Formula  Symmetry  Case  Method  Remark  Theoretical band gap [eV]  observed
tetragonal Cu$_9$In$_{11}$Se$_{20}$  #82  -  HSE06  -  0.34  -
ThNBr  P4/nmm  -  HSE06  doubtful: it relaxed to a cell whose proportions differ from the given one's by over 8%  3.90  -
monoclinic As$_4$Au$_2$Ba$_3$  #12  -  HSE06  -  0.00  -
trigonal Cl$_6$NaSrTb  #163  -  HSE06  4f levels left out  6.58  -
monoclinic MgO$_6$Ta$_2$  #12  -  mBJ  -  5.70  MgO6Ta2 (P42/mnm): optical gap 4.28 eV (at an unstated temperature, from the absorption edge in transmission, on a single crystal)
triclinic BiClI$_5$In$_2$K  #1  -  HSE06  -  2.80  -
orthorhombic Ag$_2$BiO$_3$  #34  -  HSE06  -  1.58  optical gap 1.25 eV (roughly, at an unstated temperature, by spectroscopic ellipsometry, on a polycrystal)
tetragonal CoCu$_4$Ni$_5$  #123  -  PBEsol+DMFT  -  0.00  -
trigonal F$_8$Li$_2$Rb$_3$V  #164  -  r2SCAN+U  -  1.82  -
Sr2ScO3Br  P4/nmm  -  r2SCAN+rVV10  -  4.59  -
hexagonal Al$_3$GeIrSnY$_3$  #174  uniaxial [11$\bar{2}$0] strain of +1.5%  r2SCAN+SOC  -  0.00  -
triclinic Ba$_2$O$_3$Pb  #2  -  HSE06  -  3.64  -
Rb2LiCl3  Cmcm  -  r2SCAN+rVV10  -  5.84  -
monoclinic Ba$_2$K$_3$O$_6$U  #12  -  HSE06  -  3.51  -
tetragonal HgK$_2$SnTe$_4$  #121  -  HSE06  -  1.10  -
orthorhombic C$_2$N$_2$Se$_2$  #19  -  HSE06  -  3.41  -
BaZn2Si2  P-3m1  -  HSE06  -  0.00  -
Rb3DyBi2Te6  C2/m  -  r2SCAN+rVV10  4f levels left out  2.02  -
monoclinic Co$_{16}$FeNi  #12  -  PBEsol  -  0.00  -
rhombohedral F$_6$SiV  #148  -  HSE06  -  5.02  -
tetragonal Fe$_9$Ge$_2$Zn  #139  -  r2SCAN  -  0.00  -
orthorhombic ordered In$_{0.75}$Ga$_{0.25}$As  #38  -  HSE06  -  0.44  In0.75Ga0.25As (alloy, F-43m): band gap 0.57 eV (13 K, photoluminescence)
Gd2TiO5  P21/c  -  HSE06  -  5.60  -
orthorhombic BeHfTe  #63  -  HSE06  -  0.00  -
monoclinic ordered In$_{0.5}$Ga$_{0.5}$P$_{0.5}$As$_{0.25}$Sb$_{0.25}$  #5  -  LDA  doubtful: the gap is so narrow that the bands may be crossed or inverted  0.06  -
monoclinic CsF$_6$HHg  #8  -  HSE06  -  2.01  -
CsUIrS3  Cmcm  -  HSE06  -  0.00  -
rhombohedral As$_2$Ga$_5$N$_2$Sb  #160  +2% (0001) biaxial strain, out-of-plane dimension fixed  PBEsol  -  0.00  -
monoclinic C$_2$H$_7$NS  #9  P = 3 GPa  HSEsol  -  4.99  -
monoclinic Ca$_2$MoO$_5$  #5  P = 6 GPa  AK13  -  3.32  -
rhombohedral BaIPSr  #160  -  HSE06  -  2.13  -
beta-O$_3$Te  -  uniaxial [0001] strain of +3%  r2SCAN  doubtful: two programs disagree under PBEsol  1.71  unstrained O3Te (VF3-type rhombohedral (phase I, beta-O3Te), R-3c): band gap 3.25 eV (powder)